{"compound": "orthorhombic Au5Al4", "space_group": "Immm, No. 71", "method": "r2SCAN", "remark": "metallic, and in good metals electrons carry most of the heat", "K/μ": 3.71, "longitudinal sound velocity [km/s]": 3.76, "S-wave velocity VS [km/s]": 1.67, "average sound speed v_avg [km/s]": 1.89, "θ_Debye [K]": 221, "theoretical minimum κL [W/m-K]": 0.61}
{"compound": "orthorhombic Ho2ZnS4", "space_group": "Pnma, No. 62", "method": "HSE06", "electronic dielectric constant": 5.23, "refractive index (RI)": 2.29, "double refraction": 0.012, "normal-incidence reflectivity from ε∞": 0.153, "electronic polarizability αe [Å³ per formula unit]": 23.1}
{"compound": "vacancy-ordered double perovskite rubidium hexachlorotellurate", "method": "r²SCAN+rVV10", "EFG tensor eigenvalue Vzz for Rb [×10²¹ V/m²]": 0.00, "EFG tensor eigenvalue Vzz for Te [×10²¹ V/m²]": 0.00, "EFG tensor eigenvalue Vzz for Cl [×10²¹ V/m²]": 15.2, "η of the EFG at Cl": 0.00, "absolute value of the nuclear quadrupole coupling constant of chlorine [MHz]": 30.1, "highest Cl NQR frequency [MHz]": 15.0, "measured": "quadrupole coupling 30.3 MHz (for Cl, for ³⁵Cl, by solid-state NMR, on a powder)"}
{"compound": "monoclinic C15H15F3O", "space_group": "P21, No. 4", "method": "r²SCAN+rVV10", "EFG tensor eigenvalue Vzz for O [×10²¹ V/m²]": 16.4, "η of the EFG at O": 0.94, "absolute value of the nuclear quadrupole coupling constant of oxygen [MHz]": 10.2, "highest O NQR frequency [MHz]": 2.72}
{"compound": "trigonal BiTiTeO6", "space_group": "P-31c, No. 163", "method": "r2SCAN", "C11 [GPa]": 263, "C12 [GPa]": 136, "C13 [GPa]": 92.1, "C33 [GPa]": 156, "C44 [GPa]": 68.6, "C15 [GPa]": 20.9}
{"compound": "tetragonal Rb2Ba6Sb5HO", "space_group": "I4/mcm, No. 140", "method": "r²SCAN+rVV10", "energy spacing of the two uppermost valence bands [eV]": 0.00}
{"compound": "orthorhombic MgRhIn2", "space_group": "Cmcm, No. 63", "method": "r2SCAN", "imaginary dielectric function ε2 (interband only) at 0.5 eV": 69, "imaginary dielectric function ε2 (interband only) at 0.75 eV": 48, "imaginary dielectric function ε2 (interband only) at 1 eV": 35, "imaginary dielectric function ε2 (interband only) at 1.25 eV": 28, "imaginary dielectric function ε2 (interband only) at 1.5 eV": 20, "imaginary dielectric function ε2 (interband only) at 2 eV": 14}
{"compound": "hexagonal TiCoC", "space_group": "P-62m, No. 189", "method": "r2SCAN", "calculated band gap [eV]": 0.00}
{"compound": "Co0.5Cr0.5Si", "space_group": "P213", "system": "random alloy", "method": "r2SCAN", "E_form [eV atom⁻¹]": -0.28}
{"compound": "orthorhombic copper germanium selenide", "space_group": "Imm2, No. 44", "system": "(001) in-plane biaxial strain of +0.5%", "method": "AM05", "density of electronic states g(E) within roughly 0.2 eV on either side of the Fermi level [states/eV per atom]": 0.152}
{"compound": "monoclinic Ag2CdGeTe3Se", "space_group": "Cm, No. 8", "system": "indium substitutional on cadmium, growth conditions giving the lowest defect formation energy", "method": "r²SCAN+rVV10 with HSE06 band edges", "formation energy in the +1 charge state with the Fermi level at the valence band maximum [eV]": 0.09, "formation energy in the 0 charge state with the Fermi level at the valence band maximum [eV]": 0.72, "formation energy in the -1 charge state with the Fermi level at the valence band maximum [eV]": 1.93}
{"compound": "LaC2IO6", "space_group": "C2/c", "method": "r2SCAN", "number of electrons in occupied 5d states per La atom": 1.0, "VBM-referenced center of mass of the occupied La 5d partial DOS [eV]": -4.37, "number of electrons in occupied 4f states per La atom": 0.2, "VBM-referenced center of mass of the occupied La 4f partial DOS [eV]": -2.95, "number of electrons in occupied 2p states per C atom": 1.4, "VBM-referenced center of mass of the occupied C 2p partial DOS [eV]": -6.30}
{"compound": "CsCl-type nickel monosilicide", "method": "r2SCAN", "R(450 nm) [%]": 47, "R(550 nm) [%]": 67, "R(633 nm) [%]": 71, "R(650 nm) [%]": 72}
{"compound": "orthorhombic YMgCo2Ni2(110) surface", "space_group": "Imm2, No. 44", "method": "r2SCAN", "work function Φ [eV]": 3.98}
{"compound": "rhombohedral PtNi3S6", "space_group": "R3, No. 146", "method": "PBEsol+DMFT", "maximum PM-phase persistent d-shell moment [μB]": 0.296, "max. instantaneous d moment [μB]": 1.141, "QP mass enhancement": 1.356}
{"compound": "tetragonal MgCdS2", "space_group": "P4/mmm, No. 123", "method": "HSE06", "calculated band gap [eV]": 1.23}